LaSn3 [Cmcm], spin-orbit: if heavy by Eliashberg theory (on r2SCAN's linear response, with PBEsol's spin-orbit correction) → superconducting temperature by isotropic Eliashberg theory 0.4 K, superconducting temperature by anisotropic Eliashberg theory in r2SCAN, with any correction for spin-orbit coupling 0.6 K, electron-phonon coupling λ 0.45, logarithmic mean energy of the phonons that couple in r2SCAN, with any correction for spin-orbit coupling 10.2 meV, Sommerfeld coefficient γ in r2SCAN, with any correction for spin-orbit coupling 5.25 mJ/(mol K²), London penetration depth without defects in r2SCAN, with any correction for spin-orbit coupling 56 nm; vs expt.: LaSn3 (AuCu3 type, Pm-3m): Sommerfeld coefficient 11 mJ/(mol K²); LaSn3 (L1_2, Pm-3m): superconducting temperature 6.02 K; LaSn3 (Pm-3m): electron–phonon coupling constant 0.8 (by McMillan's formula, experimental value quoted from Toxen et al.)
hexagonal Pb [P6$_{3}$/mmc, no. 194], spin-orbit: if heavy by Eliashberg theory (on r2SCAN's linear response, with PBEsol's spin-orbit correction) → superconducting temperature by isotropic Eliashberg theory 9.3 K, superconducting temperature by anisotropic Eliashberg theory in r2SCAN, with any correction for spin-orbit coupling 9.5 K, electron-phonon coupling λ 3.02, logarithmic mean energy of the phonons that couple in r2SCAN, with any correction for spin-orbit coupling 3.7 meV, Sommerfeld coefficient γ in r2SCAN, with any correction for spin-orbit coupling 5.36 mJ/(mol K²), London penetration depth without defects in r2SCAN, with any correction for spin-orbit coupling 52 nm; vs expt.: Pb (Fm-3m): superconducting temperature 7.2 K (roughly); Pb (phase not stated): electron–phonon coupling constant 1.55 (crystalline); Pb (α, A1, Fm-3m): Sommerfeld coefficient 3.1 mJ/(mol K²)